HSE06+BSE run on triclinic NO2 (nitrogen dioxide) (space group P-1, No. 2), at a pressure of 8 GPa finished: exciton binding energy (lowest direct state) = 2.761 eV
r2SCAN run on orthorhombic Mn5CuGe2 (space group Amm2, No. 38), uniaxial [010] strain of -3% finished: calculated VBM–CBM gap = 0.0 eV
MACE-MPA-0 (machine-learned potential) run on tetragonal SnC (tin carbide) (space group P4_2/mnm, No. 136), uniaxial [001] strain of +1% finished: atomic volume = 17 Å³/atom
r2SCAN run on orthorhombic Hf3Pd2Si3 (space group Cmcm, No. 63) finished: nearest-neighbour Si–Si distance = 2.32 Å, shortest Pd–Si distance = 2.40 Å, shortest Hf–Si distance = 2.73 Å
r2SCAN+rVV10 run on trigonal GaSiAsS (space group P3m1, No. 156), at a temperature of 600 K finished: frequency at which the normalised accumulated lattice thermal conductivity for 100 nm crystallites reaches 50% = 86 cm-1, frequency at which the normalised accumulated lattice thermal conductivity for 100 nm crystallites reaches 90% = 138 cm-1
r2SCAN run on triclinic MnNi6Ir2 (space group P-1, No. 2) finished: atomic volume = 12 Å³/atom
r2SCAN run on orthorhombic ZrPdAu2 (space group Pmmn, No. 59) (remark: metallic, and in good metals electrons carry most of the heat) finished: ratio of bulk modulus to shear modulus = 3.35, longitudinal speed of sound = 4.05 km s⁻¹, transverse sound velocity = 1.87 km s⁻¹, mean acoustic wave velocity = 2.11 km s⁻¹, Debye temperature (ΘD) = 242 K, lower limit of lattice thermal conductivity = 0.64 W/m-K
DD-r2SCANH run on rhombohedral HfTiNi2Si2 (space group R3m, No. 160), (0001) biaxial strain, ε = -0.5% finished: calculated min. direct gap = 1.429 eV
vdW-DF2 run on CuNi2IO6 (space group R3) (remark: doubtful: the cells may be in different spin or electronic states, so their differences needn't come from the stated change) finished: total magnetic moment per atom = 0.2 Bohr magnetons per atom
r2SCANh run on cubic Mg15BeS16 (space group I-43m, No. 217) finished: atomic volume = 22 Å³/atom
the study of adsorption in HSE06+D4 (starting from r2SCAN's structures) run on AlB2-type tantalum diboride(0001) slab (space group P6/mmm, No. 191) finished: ΔE_ads of H (HSE06-D4) = -1.208 eV
r2SCAN+rVV10 run on monoclinic Tl2C2O4 (thallium(I) oxalate) (space group P2_1/c, No. 14) finished: square root of the per-axis mean-square displacement (MSD) of Tl at 298 K = 0.152 Å, square root of the per-axis mean-square displacement (MSD) of C at 298 K = 0.134 Å, square root of the per-axis mean-square displacement (MSD) of O at 298 K = 0.158 Å
PBEsol run on Sr2MnZnO2S2 (space group Cm) finished: average electron effective mass = 1.28 mₑ
r2SCAN run on triclinic AgMo6Se4S4 (space group P1, No. 1) finished: density of electronic states at εF = 0.55 per eV per atom
r2SCAN+rVV10 run on orthorhombic Cs2OsP2 (space group Ibam, No. 72) finished: Fermi-level density of states g(EF) in the presence of SOC = 0.59 per eV per atom
r2SCAN+U run on orthorhombic CsScVF6 (space group Imma, No. 74) finished: energy separation between the spin-up and spin-down valence band maxima = 5.38 eV, CBM offset between the two spin channels = 0.05 eV
r2SCAN run on SiO2 (space group Cm) (remark: without LO-TO splitting) finished: top zone-centre optical mode = 1259 cm-1 [measured: SiO2 (P42/mnm): highest zone-centre phonon 966.2 cm⁻¹ (Raman)]
LDA run on CsAsH2 (space group Cm) finished: minimum optical phonon frequency ω_min at the Γ point (imaginary modes negative) = -204.0 cm-1
HSE06 run on a-Ge33.33O66.67 (at.%), Ge-site W (W_{Ge}), site average (remark: this method failed its lab check; a learned potential made the glass) finished: (+2/+1) charge transition level above the VBM = 2.83 eV, (+2/+1) charge transition level below the CBM = 2.40 eV, (+1/0) charge transition level above the VBM = 3.25 eV, donor ionization energy (+1/0) = 1.98 eV, acceptor ionization energy (0/-1) = 4.96 eV
r2SCAN+rVV10 run on a-(SiO2)0.621(La2O3)0.242(ZrO2)0.137 (remark: a learned potential made the glass) finished: mass density = 4.45 g/cm3
vdW-DF3-opt2 run on hexagonal Fe2BP3O12 (space group P6_3/m, No. 176) finished: unit-cell edge length a = 8.018 Å, cell length c = 7.447 Å [measured: a = 8.035, c = 7.416 Å (293 K, diffraction)]
HSE06 run on hexagonal ScTaPt4Ga2 (space group P-6m2, No. 187), at a pressure of 3 GPa finished: atomic volume = 16 Å³/atom
r2SCAN run on 1T-HfSe2 (space group P-3m1) finished: fixed-lattice el-ph contribution to dE_g/dT at room temperature = -0.10 meV/K, fixed-lattice el-ph contribution to ΔEg(ZPR) = -54 meV, electron-phonon renormalization of the band gap at room temperature (fixed lattice) = -62 meV
r2SCAN run on cubic Co2Si (dicobalt silicide) (space group Fm-3m, No. 225), (001) biaxial strain, ε = +1% (remark: without LO-TO splitting) finished: top zone-centre optical mode = 426 cm-1
r2SCAN run on tetragonal ZrMnRh2(0 0 1) slab (space group P4/mmm, No. 123), top layer half a layer of ZrMn, then 2 Rh finished: local magnetic moment of the topmost Mn atoms = 4.19 μB, local magnetic moment of the topmost Rh atoms = 0.32 μB
r2SCAN run on Ho2Al3Si2 (space group C2/m) finished: volume-normalised absorption cross-section of a small spherical particle in water over 400–700 nm = 10 μm²/μm³, volume-normalised absorption cross-section of a small spherical particle in water over 700–1350 nm = 4.2 μm²/μm³
r2SCAN run on MgNi2Sb (space group Fm-3m), 121Sb Mössbauer spectrum finished: δIS (Sb, rel. to InSb) = 3.26 mm/s, Sb quadrupole coupling constant = 0.00 mm/s
r2SCAN run on orthorhombic MgRuO4 (space group Pnc2, No. 30) finished: mean density of states in a window of roughly ±0.4 eV centred on EF = 0.629 states/eV per atom
HSE06 run on zinc-blende CdTe (space group F-43m), Cl on Te's site next to a vacancy of Te finished: Eb (Cl_{Te}^+1 + V_{Te}^+2 -> (Cl_{Te}-V_{Te})^+3, isolated defects minus complex) = -0.51 eV
r2SCAN run on orthorhombic Ta6Mo5Fe (space group Immm, No. 71) finished: plasma frequency ωp = 4.86 eV, RMS Fermi velocity = 5.07 ×10⁵ m/s, figure of merit ρ0λ = 11.5 ×10⁻¹⁶ Ω m², lowest Drude plasma frequency = 4.36 eV, maximum Drude plasma frequency = 5.56 eV, ρλ product along the best axis = 9.42 ×10⁻¹⁶ Ω m²
r2SCAN run on tetragonal SrCeV2O8 (space group I-4m2, No. 119) finished: ΔEf = -3.1 eV/atom
r2SCAN run on klockmannite copper(II) selenide finished: density of electronic states at εF = 0.29 per eV per atom